crystal; symmetry; system; theory; remark; result; experiment
amorphous silicon calcium oxynitride (Ca/(Si+Ca) = 0.06, N/(N+O) = 0.27); -; -; r2SCAN+rVV10; "a learned potential made the glass; the cells have voids"; "Cahill–Pohl κ_min at 300 K 1.2 W/mK; Cahill minimum lattice thermal conductivity κ_min at high temperature 1.4 W/mK; compressional wave velocity 6.64 km s⁻¹; shear sound velocity 3.94 km s⁻¹"; -
Si-I; -; Cl–Bi defect pair (Cl_{i}–Bi_{Si}); HSE06; -; "association energy (positive means attraction) for E_F at the CBM 0.55 eV; association energy (positive means attraction) for neutral pair from neutral constituents 0.55 eV"; -
rhombohedral Ba7Mn(BO3)6; #148; -; HSE06; -; max. abs. magnetic moment per Mn atom (within atomic spheres) 2.76 μB; -
tetragonal Zr3SiO8; #121; -; PBEsol; -; "computed max. energy gap near E_F 3.994 eV; computed energy of the lowest unoccupied state relative to the highest occupied state 3.994 eV"; -
orthorhombic CuInSeS; #24; -; HSE06; -; "computed minimum direct band gap 0.98 eV; computed E_g^SOC 0.94 eV; computed lowest direct energy gap with spin–orbit effects 0.94 eV"; "CuInSeS (I-42d): band gap 1.25 eV (powder, diffuse reflectance); CuInSeS (alloy, I-42d): band gap 1.2 eV"
rhombohedral C18H48GeSi3Sn; #146; -; r2SCAN+rVV10; -; "electric field gradient V_zz at Sn 5.69 ×10²¹ V/m²; asymmetry parameter of the electric field gradient at Sn 0.00; electric field gradient V_zz at Ge 4.41 ×10²¹ V/m²; asymmetry parameter of the electric field gradient at Ge 0.00; magnitude of C_Q(Ge) 20.9 MHz; frequency of the uppermost Ge NQR line 3.48 MHz"; -
P63/mmc V2AlC(0001) on P63/mmc LiNbO2(0001); -; -; r2SCAN+rVV10; -; "shortest distance across the interface 3.03 Å; interface dipole Δ 3.26 eV"; -
tetragonal intermetallic Ca2PdZn4Ga3; #115; -; r²SCAN; -; "real part of the dielectric function at 633 nm -7.4; absorptive part ε_2 of the complex permittivity for 633 nm light 15"; -
MnNiRhPt; Pmmm; -; r²SCAN; -; incompressibility 201 GPa; -
monoclinic Sr2Ru2As2N; #12; -; r²SCAN; -; "plasma frequency 2.67 eV; rms Fermi velocity ⟨v_F²⟩^(1/2) 3.51 ×10⁵ m/s; electrical resistivity times electron MFP 26.3 ×10⁻¹⁶ Ω m²; minimum plasma frequency 1.39 eV; ħω_p (max) 3.19 eV; resistivity scaling figure of merit ρλ for the best axis 18.5 ×10⁻¹⁶ Ω m²"; -
orthorhombic LaInOSe2; #39; -; r2SCAN shifted to the HSE06 gap; -; "computed absorption onset relative to the band gap 0.25 eV; photon energy at which the direct absorption coefficient reaches 10 μm⁻¹ 3.27 eV; optical absorption coefficient for vertical transitions at a wavelength of 589 nm 1.1 per μm; ideal solar cell efficiency η (thickness L = 0.5 μm, direct absorption) 18.3 %"; -
amorphous Si0.68Al0.19Zr0.13O1.91; -; -; r2SCAN+rVV10; "a learned potential made the glass; the cells have voids"; "Cahill–Pohl κ_min at 300 K 1.0 W/mK; Cahill minimum lattice thermal conductivity κ_min at high temperature 1.1 W/mK; compressional wave velocity 5.48 km s⁻¹; shear sound velocity 3.26 km s⁻¹"; -
rhombohedral Cu3TaSe3S; #160; -; r2SCAN with spin–orbit coupling; -; Seebeck coefficient S (undoped, DOS scattering, 900 K) 411 μV K⁻¹; -
PtO2; P63mc; interstitial Li; DD-RSH-CAM; further charges may be stable; "E(+/0) - E_VBM 2.84 eV; donor ionization energy (+/0) 0.74 eV"; -
trigonal CsNpSeS; #164; -; r2SCAN+rVV10; -; "average Cs Bader charge 0.77 e; average Np Bader charge 1.84 e; average Se Bader charge -1.28 e; average S Bader charge -1.34 e"; -
tetragonal RbNa2PSe4; #114; -; r2SCAN+rVV10; -; ΔE(VB1–VB2) 0.10 eV; -
perovskite YGaO3; -; Al interstitial; r2SCAN, against HSE06's band edges; -; deepest defect level measured from the nearest band edge 1.59 eV; -
6H-SiC; P63mc; (11-20) surface, ending in SiC over SiC, from the bulk band edges; HSE06; -; conduction band minimum below the vacuum level 3.57 eV; SiC (6H, P63mc): surface electron affinity 3.8 eV
Be2GeSiN4; I-4; -; r²SCAN; -; "ρ 4.15 g/cm³; energy above the lowest-energy combination of other phases 7 meV per atom; cohesive energy (E_coh) 5.49 eV atom⁻¹"; -
hexagonal intermetallic SrPt; #194; -; r²SCAN; -; DOS at the Fermi level 0.31 per eV per atom; -
tetragonal intermetallic Sc2MgRh; #123; -; r²SCAN; -; "electric field gradient V_zz at Sc 0.85 ×10²¹ V/m²; asymmetry parameter of the electric field gradient at Sc 0.00; magnitude of C_Q(Sc) 4.52 MHz; frequency of the uppermost Sc NQR line 0.969 MHz; electric field gradient V_zz at Mg 0.48 ×10²¹ V/m²; asymmetry parameter of the electric field gradient at Mg 0.00"; -
rhombohedral palladium zinc silicide (Pd3Zn3Si); #166; -; r²SCAN; -; "electric field gradient V_zz at Pd 5.11 ×10²¹ V/m²; asymmetry parameter of the electric field gradient at Pd 0.49; magnitude of C_Q(Pd) 81.5 MHz; frequency of the uppermost Pd NQR line 23.4 MHz; electric field gradient V_zz at Zn 6.75 ×10²¹ V/m²; asymmetry parameter of the electric field gradient at Zn 0.48"; -
orthorhombic La2SiN3; #64; -; r²SCAN; -; "La 5d partial density of states at the Fermi level per eV per La atom 0.64; La 4f partial density of states at the Fermi level per eV per La atom 0.14; Si 3p partial density of states at the Fermi level per eV per Si atom 0.031; N 2p partial density of states at the Fermi level per eV per N atom 0.063"; -
Cs2PaTeI5; I4mm; -; r2SCAN+rVV10; -; "first-neighbor distance r(Pa–Te) 2.80 Å; first-neighbor distance r(Pa–I) 2.99 Å; first-neighbor distance r(Cs–Te) 4.13 Å"; -